Calculated properties

Ti3Be7Si2 (space group C2/m); r2SCAN; theoretical band gap 0.00 eV
triclinic C18H4I4N4S4 (space group P-1); SCAN0; theoretical band gap 3.05 eV
monoclinic VSeBr (space group C2/m); HSE06; theoretical band gap 1.34 eV
GaWCN (space group P3m1), on the lattice of AlWCN; HSE06; theoretical band gap 0.00 eV
LiTcO4·3H2O (space group P63mc); HSE06; theoretical band gap 5.05 eV
Sc6ReO12 (space group R-3); r²SCANh; theoretical band gap 1.46 eV
YV2Ga2 (space group I4/mmm); OFR2; theoretical band gap 0.00 eV
cubic Ag3VTe4 (space group P-43m), +2% biaxial strain in the (110) plane, other dimensions held; r2SCAN; theoretical band gap 0.57 eV
hexagonal ZnSnSSe (space group P6_3mc), +1% biaxial strain in the (0001) plane; revM11; theoretical band gap 5.18 eV
rhombohedral KBBF (KBe2(BO3)F2) (space group R-3c); HSE06; theoretical band gap 8.13 eV [measured: KBe2(BO3)F2 (R32): optical gap 9.7 eV (7 K, lowest)]
rhombohedral YZnPO (space group R-3m); HSE06; theoretical band gap 2.06 eV
monoclinic Cd2Zr3O8 (space group C2/m), -0.8% uniaxial strain along [001]; HISS+SOC; theoretical band gap 5.74 eV
monoclinic K4CdZnGe2 (space group C2/m); HSE06; theoretical band gap 0.53 eV
AgScV2Te4 (space group P21/m); HSE06; theoretical band gap 1.53 eV
monoclinic MnGaTeO6 (space group C2/c); HSE06; theoretical band gap 2.20 eV
orthorhombic CuScSnS3 (space group Cmcm); r2SCAN; theoretical band gap 1.02 eV
chalcopyrite BeSnAs2 (space group I-42d); sX-LDA; theoretical band gap 1.08 eV
Y4GeTe2Se (space group P2/m); HSE06; theoretical band gap 0.00 eV
cubic HfFeIrIn (space group F-43m); HSE06; theoretical band gap 0.00 eV
CsRb2IrH6 (space group Fm-3m); r2SCAN; theoretical band gap 3.78 eV
C11H21O2P (space group P-1); HSE06; theoretical band gap 5.32 eV
triclinic Mg3BiSb (space group P-1); HSE06; theoretical band gap 1.24 eV
monoclinic SnTaSbO6 (space group C2); PBEsol (remark: doubtful: two programs disagree under PBEsol); theoretical band gap 1.03 eV
cubic AuSnBi (space group P-43m); r2SCAN; theoretical band gap 0.00 eV